Simulation summary

Task: estimate the r²SCAN result for Ba<sub>3</sub>MoO<sub>6</sub> [#12].
Answer: ΔE<sub>hull</sub> 26 meV per atom, cohesive energy 5.66 eV/atom and ρ 5.95 g/cm3

Q: What does r²SCAN give for MgZrPt<sub>2</sub>Sb<sub>2</sub> [#122]?
A: The Frohlich constant for electrons is 0.071, the E<sub>b</sub> (electron polaron) is 1.7 meV, the e⁻ polaron eff. mass is 0.12 m_e, the Frohlich coupling strength for holes is 0.097, the stabilisation energy of the hole polaron is 2.4 meV and the mean longitudinal optical phonon energy is 24 meV.

Q: What does rVV10 give for SnO [#29] (pressurized to 4 GPa)?
A: The atomic volume is 16.9 Å³/atom.
As measured, SnO (P4/nmm) at ambient pressure has a volume of 18.13 Å³/atom (296 K, diffraction).

Task: estimate the HSE06 result for the (110) facet of ZrTiMoPd [#216] (9.1-Å-thick slab).
Answer: calculated energy band gap 0.00 eV